| crystal | symmetry | method | result | experimental value |
|---|---|---|---|---|
| PtSbAs | P2_13, #198 | DFT-r2SCAN | ion-clamped dielectric constant 28.0; ionic part of the relative permittivity 5.18; RI 5.29; linear birefringence 0.000; reflectivity below the band gap 0.465; electronic contribution to the polarizability 13.2 Å³ per formula unit | - |
| CrV2MoO6 | R3, #146 | DFT-HSE06 | ion-clamped dielectric constant 6.43; RI 2.54; linear birefringence 0.169; reflectivity below the band gap 0.189; electronic contribution to the polarizability 16.1 Å³ per formula unit | - |
| rutile FeF2 | P42/mnm | r²SCAN+U and HSE06 | ion-clamped dielectric constant 2.39; ionic part of the relative permittivity 4.25; RI 1.55; linear birefringence 0.006; reflectivity below the band gap 0.046; electronic contribution to the polarizability 2.78 Å³ per formula unit | refractive index = 1.514 (at 589 nm, middle principal value) |
| Cr3(PO4)2 | P-1 | r²SCAN+U and HSE06 | ion-clamped dielectric constant 3.11; ionic part of the relative permittivity 3.54; RI 1.76; linear birefringence 0.065; reflectivity below the band gap 0.076; electronic contribution to the polarizability 15.3 Å³ per formula unit | - |
| Tm2O2(CN2) | P-3m1 | DFT-HSE06 | ion-clamped dielectric constant 3.65; RI 1.91; linear birefringence 0.293; reflectivity below the band gap 0.098; electronic contribution to the polarizability 10.3 Å³ per formula unit | - |
| Sc2GeO5 | C2/c | DFT-HSE06 | ion-clamped dielectric constant 3.44; RI 1.85; linear birefringence 0.018; reflectivity below the band gap 0.090; electronic contribution to the polarizability 10.9 Å³ per formula unit | - |
| Na5GdMo4O16 | I4_1/a, #88 | DFT-HSE06 | ion-clamped dielectric constant 3.03; RI 1.74; linear birefringence 0.014; reflectivity below the band gap 0.073; electronic contribution to the polarizability 35.8 Å³ per formula unit | - |
| orthorhombic praseodymium scandate | - | DFT-r2SCAN | ion-clamped dielectric constant 4.56; ionic part of the relative permittivity 19.3; RI 2.14; linear birefringence 0.053; reflectivity below the band gap 0.131; electronic contribution to the polarizability 8.52 Å³ per formula unit | PrScO3 (Pnma): refractive index = 2.15 (film, at 400 nm, ellipsometry) |
| LiFeSi2O6 pyroxene | C2/c, #15 | r²SCAN+U and HSE06 | ion-clamped dielectric constant 3.18; ionic part of the relative permittivity 6.17; RI 1.78; linear birefringence 0.037; reflectivity below the band gap 0.079; electronic contribution to the polarizability 10.5 Å³ per formula unit | - |
| CaCuO2 | Cmcm, #63 | r²SCAN and HSE06 | ion-clamped dielectric constant 4.23; ionic part of the relative permittivity 8.21; RI 2.06; linear birefringence 0.440; reflectivity below the band gap 0.120; electronic contribution to the polarizability 6.17 Å³ per formula unit | - |
| Ca2Sb2O2Se3 | C2/m, #12 | DFT-r2SCAN | ion-clamped dielectric constant 11.4; ionic part of the relative permittivity 158; RI 3.37; linear birefringence 1.641; reflectivity below the band gap 0.295; electronic contribution to the polarizability 36.8 Å³ per formula unit | - |
| Nd3Ga5SiO14 | P3, #143 | DFT-r2SCAN | ion-clamped dielectric constant 3.71; lowest zone-center optical phonon frequency 81 cm-1; max. Gamma-point phonon frequency (incl. LO/TO splitting) 985 cm-1; average polar-mode frequency ⟨ω⟩ 107 cm-1 | - |
| lithium hexafluoroniobate | R-3, #148 | DFT-HSE06 | ion-clamped dielectric constant 2.13; RI 1.46; linear birefringence 0.001; reflectivity below the band gap 0.035; electronic contribution to the polarizability 6.97 Å³ per formula unit | - |
| CuAlSiSe4 | I-4, #82 | DFT-HSE06 | ion-clamped dielectric constant 6.15; RI 2.48; linear birefringence 0.040; reflectivity below the band gap 0.181; electronic contribution to the polarizability 24.5 Å³ per formula unit | - |
| brownmillerite Sr2Fe2O5 | Pbcm, #57 | r²SCAN+U and HSE06 | ion-clamped dielectric constant 4.37; ionic part of the relative permittivity 13.9; RI 2.09; linear birefringence 0.074; reflectivity below the band gap 0.125; electronic contribution to the polarizability 15.5 Å³ per formula unit | - |
| perovskite barium zirconium sulfide | - | DFT-PBEsol | ion-clamped dielectric constant 10.2 | - |
| B4 magnesium sulphide | - | DFT-r2SCAN | ion-clamped dielectric constant 3.76 | MgS (rock-salt, Fm-3m): electronic permittivity = 5.11 |
| zinc blende manganese(II) sulfide | - | r²SCAN and HSE06 | ion-clamped dielectric constant 5.08; ionic part of the relative permittivity 2.52; RI 2.25; linear birefringence 0.000; reflectivity below the band gap 0.148; electronic contribution to the polarizability 5.85 Å³ per formula unit | MnS (Fm-3m): electronic permittivity = 6.8 (powder, analysis of reststrahlen reflectance), refractive index = 2.7 (at 589 nm, 6-coordinate polymorph) |
| silver orthophosphate | Pmn2_1, #31 | DFT-r2SCAN | ion-clamped dielectric constant 4.03; ionic part of the relative permittivity 6.43; RI 2.01; linear birefringence 0.040; reflectivity below the band gap 0.112; electronic contribution to the polarizability 13.5 Å³ per formula unit | Ag3PO4 (P-43n): refractive index = 1.975 (powder, at 589 nm, grain immersion in index oils) |
| LaBiO4 | P2_1/c, #14 | DFT-r2SCAN | ion-clamped dielectric constant 5.40; ionic part of the relative permittivity 13.0; RI 2.32; linear birefringence 0.095; reflectivity below the band gap 0.158; electronic contribution to the polarizability 12.7 Å³ per formula unit | - |
| LiLa4AuO8 | Cmmm, #65 | DFT-HSE06 | ion-clamped dielectric constant 4.22; RI 2.05; linear birefringence 0.123; reflectivity below the band gap 0.119; electronic contribution to the polarizability 25.5 Å³ per formula unit | - |
| O′3-type Na3Co2SbO6 | - | r²SCAN+U and HSE06 | ion-clamped dielectric constant 3.37; ionic part of the relative permittivity 5.22; RI 1.83; linear birefringence 0.211; reflectivity below the band gap 0.087; electronic contribution to the polarizability 14.0 Å³ per formula unit | - |
| CaGaTaO5 | C2/c | DFT-r2SCAN | ion-clamped dielectric constant 3.89; ionic part of the relative permittivity 26.5; RI 1.97; linear birefringence 0.048; reflectivity below the band gap 0.107; electronic contribution to the polarizability 12.1 Å³ per formula unit | - |
| cubic perovskite rubidium magnesium fluoride | - | DFT-HSE06 | ion-clamped dielectric constant 2.11; RI 1.45; linear birefringence 0.000; reflectivity below the band gap 0.034; electronic contribution to the polarizability 4.31 Å³ per formula unit | - |